SmBi2O4Br in #123
functional: HSE
high-frequency dielectric constant: 5.17
index of refraction: 2.27
birefringence δ: 0.172
reflectance in the transparent region below the gap: 0.151
electronic part of the polarisability (αel): 19.8 Å³ per formula unit

CoSbAsO6 in #163
functional: r2SCAN+U
As 4s orbital occupancy per atom: 0.7
normalized first moment of the occupied As 4s projected density of states about the VBM: -9.84 eV
As 4p orbital occupancy per atom: 1.1
normalized first moment of the occupied As 4p projected density of states about the VBM: -5.73 eV
O 2p orbital occupancy per atom: 5.0
normalized first moment of the occupied O 2p projected density of states about the VBM: -3.02 eV

AgIn6Sb in #123
functional: MS0
remark: doubtful: it includes the strain energy of another functional's geometry
E_f: 0.1 eV per atom

Cu3S2 in #113
functional: r²SCAN
K0: 101 GPa

Sr2HfZrO6 in Fm-3m
functional: r²SCAN
hull distance: 45 meV atom⁻¹
atomisation energy per atom: 6.85 eV per atom
ρ: 6.36 g/cm3
formation enthalpy with spin-orbit coupling: -3.577 eV per atom

ZrMo2S8 in #164
functional: HSE06+D3(BJ)
calculated electronic band gap: 1.1 eV

LaTi2Al20 in #227
functional: revPBE
lattice parameter a: 14.830 angstrom
experiment: a = 14.771 Å (298 K, diffraction)

Ca3LaAs3 in #198
functional: r2SCAN+rVV10
zz component of the La electric-field-gradient tensor in its principal axis system: -4.95 ×10²¹ V/m²
EFG asymmetry parameter η at the La site: 0.00
size of the La NMR quadrupolar coupling CQ: 24.7 MHz
La NQR frequency ν_NQR (highest line): 5.29 MHz
zz component of the As electric-field-gradient tensor in its principal axis system: 5.96 ×10²¹ V/m²
EFG asymmetry parameter η at the As site: 0.80

CrNi4 in #87
functional: r²SCAN
magnetization M: 0.0 μB per atom

Na2Tc3O7 in #2
functional: r²SCAN
mean Bader charge on sodium atoms: 0.89 e
mean Bader charge on technetium atoms: 1.94 e
mean Bader charge on oxygen atoms: -1.09 e

La2AsTe in #123, neutral Te antisite on the As site, 32-atom host supercell
functional: HSE
remark: doubtful
mean density of states in a window of roughly ±0.4 eV centred on EF: 0.413 states/eV per atom

SiGe in Fmmm, at 2 GPa
functional: Tersoff (force field)
remark: doubtful: it relaxed to a cell whose proportions differ from the given one's by over 8%
atomic volume: 22 Å3/atom

Ir5Co in C2/m, spins 120° spiral
functional: rev-vdW-DF2
magnetization M: 0.0 μB per atom

ordered Mg0.5Hg0.5SnP2 in #82, P vacancy defect
functional: r2SCAN+rVV10 with HSE06 band edges
remark: further charges may be stable
no. of unpaired electrons for defect charge +1: 0.00
no. of unpaired electrons for defect charge 0: 1
no. of unpaired electrons for defect charge -1: 0.00

Fe2Ni3Pt3 in #47
functional: r²SCAN
Fe–Ni nearest-neighbor distance: 2.56 angstrom
Ni–Pt nearest-neighbor distance: 2.57 angstrom

6H-zinc selenide
functional: r²SCAN
remark: signs depend on the cell's orientation
r33 Pockels coefficient: -2.79 pm/V
r13 Pockels coefficient: 1.35 pm/V
r51 Pockels coefficient: 1.34 pm/V

titanium dichloride (TiCl2) in #7
functional: r2SCAN+U+rVV10
hole eff. mass (c direction): 2.3 m₀
hole effective mass along b: 4.8 m₀

InCr3S5 in #12
functional: r²SCAN
calculated min. direct gap: 1.09 eV

ditellurium pentoxide (Te2O5) in #4, F substituting for O, Wyckoff position 2a (0.12, 0.35, 0.49)
functional: HSE
(+/-) level relative to the valence band maximum: 2.55 eV
(+/-) level's depth below the conduction band minimum: 0.62 eV

Cu4OF6 in #137
functional: r2SCAN+U
largest on-site spin moment (sphere-integrated): 0.78 μB
ΔE (lowest non-altermagnetic order minus lowest altermagnetic order): -1.6 meV per magnetic atom

V0.625Ti0.375O2 in #51, randomly substituted solid solution
functional: r2SCAN+U
remark: The cell didn't keep the structure that is given, since the atoms of one kind of site moved 0.15 Å together, so its values are those of a distorted form
E_f: -2.8 eV per atom

Al3In2As5 in Imm2
functional: r2SCAN+rVV10
atomic volume: 25 Å3/atom

SrLa3Ir8 in #160
functional: r²SCAN
bare Drude plasma energy: 2.73 eV
minimum principal-axis bare plasma energy ħω_p,min: 2.63 eV
lowest plasmon energy ħω_pl: 12.68 eV
plasmonic quality factor −ε1/ε2 at 633 nm: 0.38
solar absorptance of an opaque sample: 34 %
visible transmittance T_vis at a film thickness of 10 nm: 19 %

ScGa2 in #141
functional: r²SCAN
scandium 3d density of states at the Fermi energy per eV per scandium atom: 0.85
gallium 4s density of states at the Fermi energy per eV per gallium atom: 0.040
gallium 4p density of states at the Fermi energy per eV per gallium atom: 0.29